First-principles data

- SbSiTe3 (R-3, No. 148): HSE06 hybrid DFT calculated smallest direct band-gap energy Eg,dir 0.92 eV, calculated SOC-corrected band gap 0.66 eV [experiment: band gap = 0.6 eV (powder, optical absorption edge)]
- Fr2PBr5 (I4mm, No. 107): HSE06 hybrid DFT calculated smallest direct band-gap energy Eg,dir 3.38 eV, calculated SOC-corrected band gap 3.11 eV, calculated smallest same-k valence-to-conduction gap with SOC 3.34 eV
- Rb2AgAsCl6 (Fm-3m, No. 225): HSE06 hybrid DFT calculated smallest direct band-gap energy Eg,dir 3.22 eV, calculated SOC-corrected band gap 1.97 eV
- Tl3Zn2NiF9 (P-3m1, No. 164): HSE06 hybrid DFT calculated smallest direct band-gap energy Eg,dir 4.72 eV, calculated SOC-corrected band gap 4.66 eV
- Cd2Sn2AsP3 (C2, No. 5): HSE06 hybrid DFT calculated smallest direct band-gap energy Eg,dir 0.97 eV
- NdHoCl3 (C2/m, No. 12): HSE06 hybrid DFT (remark: 4f levels left out) calculated smallest direct band-gap energy Eg,dir 1.22 eV
- LiYSiO4 (Pnma, No. 62): r2SCAN meta-GGA calculated smallest direct band-gap energy Eg,dir 5.60 eV
- RuSbAs (Pmn2_1, No. 31): r2SCAN meta-GGA calculated smallest direct band-gap energy Eg,dir 0.85 eV, calculated SOC-corrected band gap 0.37 eV
- AlGeP (P3m1, No. 156): HSE06 hybrid DFT calculated smallest direct band-gap energy Eg,dir 1.78 eV
- Ag3ZnF6 (P2_1/c, No. 14): HSE06 hybrid DFT calculated smallest direct band-gap energy Eg,dir 1.65 eV
- GaCr3TiSe8 (R3m): HSE06 hybrid DFT calculated smallest direct band-gap energy Eg,dir 1.14 eV
- Gd2O3 (R-3c): r2SCAN meta-GGA calculated smallest direct band-gap energy Eg,dir 4.65 eV [experiment: Gd2O3 (C2/m): optical gap = 5.1 eV (roughly, at an unstated temperature, by electron energy-loss spectroscopy, on a thinned polycrystal)]
- Hf2Pt2GaBi (I-42d, No. 122): HSE06 hybrid DFT calculated smallest direct band-gap energy Eg,dir 1.10 eV, calculated SOC-corrected band gap 0.99 eV, calculated smallest same-k valence-to-conduction gap with SOC 0.99 eV
- BaPbSnBr6 (P4_2nm, No. 102): r²SCAN+rVV10 calculated smallest direct band-gap energy Eg,dir 3.03 eV, calculated SOC-corrected band gap 2.30 eV
- RuAsP (Pmn21): HSE06 hybrid DFT calculated smallest direct band-gap energy Eg,dir 1.52 eV, calculated SOC-corrected band gap 0.96 eV [experiment: RuAsP (phase not stated): optical gap = 0.8 eV (298 K, approximate, sintered powder, diffuse reflectance)]
- Ba2CuO2Cl (R-3m, No. 166): HSE06 hybrid DFT calculated smallest direct band-gap energy Eg,dir 3.89 eV, calculated SOC-corrected band gap 3.88 eV
- BeMo3O7 (P6_3, No. 173): r²SCANh calculated smallest direct band-gap energy Eg,dir 1.79 eV, volumetric mass density 6.11 g/cc
- C38H22Br2N2O6Zn (P-1, No. 2): HSE06 hybrid DFT calculated smallest direct band-gap energy Eg,dir 2.27 eV, calculated SOC-corrected band gap 2.25 eV
- BaNpTaO6 (P-31c, No. 163): r2SCAN meta-GGA calculated smallest direct band-gap energy Eg,dir 0.99 eV
- Pd2Se3 (Cmcm, No. 63): HSE06 hybrid DFT calculated smallest direct band-gap energy Eg,dir 0.96 eV, calculated SOC-corrected band gap 0.95 eV
- Sr2Sn (Pnma, No. 62): r2SCAN meta-GGA calculated smallest direct band-gap energy Eg,dir 0.52 eV, calculated SOC-corrected band gap 0.50 eV
- C10H12S4 (P-1): HSE06 hybrid DFT calculated smallest direct band-gap energy Eg,dir 2.94 eV, calculated SOC-corrected band gap 2.94 eV
- In2Si2O7 (C2/m): r2SCAN meta-GGA calculated smallest direct band-gap energy Eg,dir 3.63 eV
- YMgInTe3 (Cmcm, No. 63): r²SCAN+rVV10 calculated smallest direct band-gap energy Eg,dir 1.54 eV, calculated SOC-corrected band gap 1.24 eV